compound  space group  system  experiment  method  result
HfW2O6  P42/mnm  -  -  HSE06  calculated band gap 0.3 eV
Ga3Te2Se  C2/m  sheet, 1 layer  -  LDA  cleavage energy 0.2 J/m2
Sr3Pb5TeBr14  Imm2, No. 44  -  -  HSE06+D3  energy above competing phases 30 meV/atom
calcite (calcium carbonate)  -  -  volume 12.23 Å³/atom (298 K, diffraction)  PBEsol  volume 12 Å³/atom
Co2CuBe3  P-3m1  -  -  r²SCAN  density 6.61 g/cm³; cohesive energy 4.32 eV/atom; states at Fermi level 0.27 per eV per atom
c-boron monophosphide  -  +1.6% uniaxial strain along [001]  unstrained BP (F-43m): volume 11.77 Å³/atom (diffraction)  PBE+D3(BJ)  volume 11 Å³/atom
Na2HgI4  P-42m, No. 111  -  -  PBEsol  elastic constant C44 0.32 GPa
KSrBr3  R-3, No. 148  -  -  r2SCAN+rVV10  largest Brillouin figure n⁷p²/ρv 204.3 10⁻⁹ m² s/kg; change of the mean refractive index with pressure 28.30 10⁻³ per GPa; largest stress-optic coefficient 18.65 per TPa; largest acousto-optic figure of merit for longitudinal sound 23 10⁻¹⁵ s³/kg
PbGaO(BO3)  Pnma, No. 62  -  -  r²SCAN  density-of-states mass of the electrons 2.56 mₑ; electron mass in the lightest direction 0.47 mₑ; electron mass in the heaviest direction 2.05 mₑ; electrons' distance to the next band at their edge 0.68 eV; density-of-states mass of the holes 3.65 mₑ; hole mass in the lightest direction 1.08 mₑ
NaTaMoO6  R3  -  -  r2SCAN with independent particles and G0W0's gap  electronic permittivity by independent particles 4.91; Abbe number 17.8; spread of the onset of absorption between polarisations 0.06 eV; absorption coefficient at 285 nm 5.96 per μm
fluorite cadmium difluoride  -  -  -  PBEsol  lowest optical phonon at the zone centre (negative if imaginary) 218.0 cm⁻¹
Al4P3As  P-4m2, No. 115  -  -  PBEsol  transverse speed of sound in a polycrystal 4.032 km/s; elastic Debye temperature 484.0 K
CsBrO3  R3m  -  formation enthalpy -374.5 kJ/mol, or -0.7763 eV/atom (single crystal, 298 K)  r²SCAN  formation energy -0.7 eV/atom
In2AlP2As  P3m1  -  -  PBEsol  volume 24 Å³/atom
LiZnPS4  I-4  -  -  PBEsol  lowest optical phonon at the zone centre (negative if imaginary) 79.17 cm⁻¹; mean lattice thermal conductivity at 300 K 3.854 W/(m K); lattice thermal conductivity across the c axis at 300 K 3.550 W/(m K); lattice thermal conductivity along the c axis at 300 K 4.464 W/(m K); mean lattice thermal conductivity at 300 K with a single isotope of each element 3.885 W/(m K)
InBN2  P-4m2, No. 115  +1% biaxial strain in the (001) plane, other dimensions held  -  PET-OMAD-S (machine-learned potential)  energy relative to the unstrained cell 2.824 meV/atom; mean in-plane stress, positive in tension 4.461 GPa
ilmenite-type calcium metaplumbate  R-3, No. 148  -  -  r2SCAN with independent particles and r2SCAN's gap  electronic permittivity by independent particles 4.71; spread of the onset of absorption between polarisations 0.13 eV
CsPbClF2  I4mm, No. 107  -  -  r2SCAN, of the electrons alone, at long wavelengths  birefringence 0.083; refractive index 1.763
CuBe2AlS4  Pc, No. 7  -  -  PBE  magnetic moment 0.0 μB/atom
Pb4Ta5Te2Se8  R3m, No. 160  -  -  r2SCAN+rVV10  volume 25 Å³/atom
La2Sc8AlInN12  C2/m, No. 12  -  -  MACE-MPA-0 (machine-learned potential)  bulk modulus 167 GPa
Nb3N4  Pm-3m, No. 221  -  -  r²SCAN  formation energy -1.1 eV/atom
Mg4Co2GeO8  P4/nmm, No. 129  -  -  a test of r2SCAN+U's magnetic order (no splitting calculated)  mean altermagnetic splitting in HSE06 0.000 eV
TaO2F  Pmma  -  -  HSE06  electronic permittivity 3.55; lowest optical vibration at Γ 41 cm⁻¹; highest vibration at Γ, with the longitudinal shift 1058 cm⁻¹
MgSnO2  P4mm, No. 99  at 2 GPa  -  HSE06@PBE  calculated band gap 1.9 eV
Ta3Nb5N12  Pm  -  -  r²SCAN  density 9.75 g/cm³; energy above competing phases 45 meV/atom; cohesive energy 6.85 eV/atom; states at Fermi level 0.17 per eV per atom
Pd2PtCdTl2  Cmmm, No. 65  -  -  r²SCAN  calculated band gap 0.0 eV
Cs4P2O7  C2/m, No. 12  -  -  G0W0 with the Bethe-Salpeter equation (from r2SCAN)  calculated optical gap by G0W0 and the Bethe-Salpeter equation 6.83 eV; energy of the lowest direct exciton by G0W0 and the Bethe-Salpeter equation 6.83 eV; calculated binding energy of the exciton that the optical gap counts 0.87 eV
Na3Si5B3O16  P63, No. 173  -  -  DD-r2SCANH  calculated band gap 9.9 eV
LiLu2Sb3  P63/mmc, No. 194  -  -  r2SCAN+rVV10  volume 27 Å³/atom
Ti2SF  P63/mmc, No. 194  -  -  PBE  formation energy -1.4 eV/atom
Cu2MgS2  P-3m1  -  -  r²SCAN  magnetic moment 0.0 μB/atom